Crystal & Symmetry & System & Method & Remark & Result & experiment \\
\hline
AlO (aluminum monoxide) & Immm & lattice parameters set to GaO values & HSE06 & - & computed direct gap E$_g$,dir 3.759 eV & - \\
orthorhombic Zn3SSeTe & No. 44 & [010] axis strained uniaxially by -1.5% & HSE06@PBE & - & computed direct gap E$_g$,dir 1.900 eV & - \\
ordered P$_2$Se$_{0.5}$S$_{0.5}$ & P$\bar{1}$ & - & HSE06 & - & computed direct gap E$_g$,dir 1.156 eV & - \\
IrRuTaMg & F$\bar{4}$3m & - & HSE03 & - & computed direct gap E$_g$,dir 0.307 eV & - \\
ordered ZrS$_{0.5}$Se$_{1.5}$ & Pmn2$_1$ & sheet, 1L & rVV10 & - & computed direct gap E$_g$,dir 0.624 eV & - \\
γ-tellurium dioxide & - & -2.4% uniaxial strain parallel to [100] & HSE06 & - & computed direct gap E$_g$,dir 4.462 eV & unstrained TeO2 (alpha-TeO2 (paratellurite), P41212): smallest direct gap = 3.79 eV (powder, diffuse reflectance spectroscopy) \\
Ga2Al3As5 & Cm & - & HSE06 & - & computed direct gap E$_g$,dir 2.231 eV & - \\
SnCdAu$_2$S$_3$Te & Cm & - & HSE06 & doubtful & computed direct gap E$_g$,dir 0.847 eV & - \\
B8 magnesium telluride & - & biaxial ε$_∥$ = +1.5%, (11$\bar{2}$0) plane & GLLB-SC & - & computed direct gap E$_g$,dir 3.410 eV & unstrained MgTe (F-43m): band gap = 3.5 eV (quoted in the Experimental column of Table 1) \\
BiTlMgCl$_6$ & P312 & +2.4% biaxial strain parallel to (11$\bar{2}$0), zero out-of-plane strain & r²SCAN & - & computed direct gap E$_g$,dir 4.052 eV & - \\
CdBaOPo & P6$_3$mc & biaxial ε$_∥$ = +0.75%, (10$\bar{1}$0) plane & HSE06 & - & computed direct gap E$_g$,dir 1.432 eV & - \\
In$_3$Hg$_2$Cu$_3$Te$_8$ & P$\bar{4}$ & - & PBE0 & - & computed direct gap E$_g$,dir 1.315 eV & - \\
AlIn$_3$PAs$_3$ & R3m & -3% uniaxial strain parallel to [1$\bar{1}$00] & PBEsol & doubtful: the gap is so narrow that the bands may be crossed or inverted & computed direct gap E$_g$,dir 0.143 eV & - \\
Mo$_2$W$_2$SeTe$_7$ & P3m1 & uniaxial ε_[1$\bar{1}$00] = +2%, ε$_⊥$ = 0 & HSE06 & - & computed direct gap E$_g$,dir 0.727 eV; hole eff. mass (directional harmonic avg.) 1.206 m₀ & - \\
In2ZrCl6 & P-31m & at 6 GPa & SCAN0 & - & computed direct gap E$_g$,dir 2.655 eV & - \\
PbK$_2$GeBr$_6$ & R3 & at 3 GPa & HSE06 & - & computed direct gap E$_g$,dir 2.571 eV & - \\
Bi$_4$In$_2$Ba$_3$(010) slab & C2/m & 7.4 Å thick film & HSE06 & - & computed direct gap E$_g$,dir 0.548 eV & - \\
ZrHfPb$_2$O$_6$ & Fm$\bar{3}$m & lattice parameters set to Pb$_2$HfTiO$_6$ values & LDA & - & computed direct gap E$_g$,dir 2.372 eV & - \\
NaTl2TaO4 & Cm & - & TPSSh & - & computed direct gap E$_g$,dir 3.804 eV & - \\
AgNaN$_2$O$_4$(100) slab & Fdd2 & 5.8 Å thick film & HSE06 & doubtful: the cells may differ in a second way, such as a distortion that only some of them made, so their differences needn't come from the stated change & computed direct gap E$_g$,dir 3.972 eV & - \\
Al$_2$Ga$_3$P$_3$Sb$_2$ & Imm2 & biaxial ε$_∥$ = -1%, (001) plane & HSE06 & - & computed direct gap E$_g$,dir 1.009 eV & - \\
SnPdAg$_2$F$_8$ & P$\bar{1}$ & - & HSEsol & - & computed direct gap E$_g$,dir 2.753 eV & - \\
NaRbTeBr$_6$ & P312 & - & DD-RSH-CAM & - & computed direct gap E$_g$,dir 4.548 eV & - \\
Al$_4$NP$_3$ & Amm2 & +1.5% biaxial strain parallel to (001), zero out-of-plane strain & r²SCAN & doubtful: the gap is so narrow that the bands may be crossed or inverted & computed direct gap E$_g$,dir 0.112 eV & - \\